Simulation summary

* orthorhombic tungsten dioxide (WO2) (space group Pnma): r2SCAN+U, quasi-harmonic to first order, at constant pressure, with the electrons' part, if any C_p(300 K) from r2SCAN+U 54.0 J/(mol K) [observed: WO2 (P21/c): heat capacity = 56.1 J/(mol K) (298.15 K, evaluated compilation)]